DFT results

With r²SCAN, we obtain for V12Sn3Bi (Pmmm) a volume per atom of 15.4 Å^3/atom.
With PBEsol, we obtain for Mg2Pb5S5Se2 (Cm) a volume per atom of 24.0 Å^3/atom.
Calculations on Be2SeTe (P-4m2) with PBEsol yield a volume per atom of 19.4 Å^3/atom.
With MACE-MPA-0+D3(BJ) (machine-learned potential), we obtain for CH4N2Se (P-421m) (+3% (001) biaxial strain) a volume per atom of 14.1 Å^3/atom.
With r²SCAN, we obtain for CuSc2SeS3 (R-3m) a volume per atom of 20.7 Å^3/atom.
With r²SCAN0, we obtain for HfGeO4 (I41/a) a volume per atom of 10.2 Å^3/atom. Experimentally, it has a volume of 10.34 Å³/atom (diffraction).
Calculations on MgFe2Pd9 (P4/mmm) with r²SCAN yield a volume per atom of 14.6 Å^3/atom.
Calculations on Ni3Pd11Sb2 (Pmmn) with r²SCAN yield a volume per atom of 14.7 Å^3/atom.
Calculations on CaMgNH (Pmmn) with r²SCAN yield a volume per atom of 13.9 Å^3/atom.
Calculations on Er4PdGa12 (Im-3m) with r²SCAN yield a volume per atom of 18.1 Å^3/atom.
With MEAM (force field), we obtain for Pd (R-3m) a volume per atom of 14.7 Å^3/atom. In experiments on Pd (Fm-3m), the volume is 14.75 Å³/atom (diffraction).
With PBEsol, we obtain for Cs2TeBr4I2 (C2/m) (remark: doubtful: it relaxed to a cell whose proportions differ from the given one's by over 8%) a volume per atom of 38.5 Å^3/atom.
Calculations on Ag14Mg2Te9 (P-1) with r²SCAN+rVV10 yield a volume per atom of 25.4 Å^3/atom.
Calculations on ordered Mg0.8Zn0.2O (C2/m) with r²SCAN+rVV10 yield a volume per atom of 9.3 Å^3/atom.
Calculations on MnFe14Co (Cmmm) (uniaxially strained by +1% along [100]) with PBEsol yield a volume per atom of 10.9 Å^3/atom.
With r²SCAN, we obtain for Sr4OF6 (P42/nmc) a volume per atom of 17.6 Å^3/atom.
Calculations on SrCaCuAl (Cm) with SevenNet-0 (machine-learned potential) yield a volume per atom of 31.5 Å^3/atom.
Calculations on MoSTe (Cm) (uniaxially strained by -3% along [010]) with r²SCAN+D3(BJ) yield a volume per atom of 21.6 Å^3/atom.
Calculations on Ba4SbCl5 (Immm) with PBEsol yield a volume per atom of 36.5 Å^3/atom.
Calculations on PtAg3 (Pm-3m) (at 4 GPa) with TPSS yield a volume per atom of 16.1 Å^3/atom.
With r²SCAN, we obtain for Y4GaN3 (P63/mmc) a volume per atom of 17.2 Å^3/atom.
Calculations on Mg3CuAg2 (P4/mmm) with r²SCAN+SOC yield a volume per atom of 17.1 Å^3/atom.
With LDA, we obtain for ordered In0.5Ga1.5CuO3 (C2/m) a volume per atom of 11.4 Å^3/atom.
With r²SCAN, we obtain for NaLiZnF4 (Cmcm) a volume per atom of 12.4 Å^3/atom.
Calculations on BeZnHgTe3 (Cc) with HSE06 yield a volume per atom of 28.3 Å^3/atom.
Calculations on Nb6P2N (C2/m) with r²SCAN yield a volume per atom of 15.0 Å^3/atom.
Calculations on ThTiO4 (I41/a) with r²SCAN yield a volume per atom of 13.1 Å^3/atom.
With PBEsol, we obtain for TaVIr2O8 (Immm) (+1% (001) biaxial strain) a volume per atom of 10.8 Å^3/atom.
Calculations on MgIn2TiO6 (R3) with BEEF-vdW yield a volume per atom of 11.9 Å^3/atom.
Calculations on Hf2IrPtCu2Al2 (P-4m2) with PET-MAD-S 1.6 (machine-learned potential) yield a volume per atom of 15.4 Å^3/atom.
With MACE-MPA-0 (machine-learned potential), we obtain for LaPt4Al2 (I4/mmm) a volume per atom of 17.8 Å^3/atom.
With r²SCAN, we obtain for LiLaPt2Ge2 (P-3m1) a volume per atom of 18.6 Å^3/atom.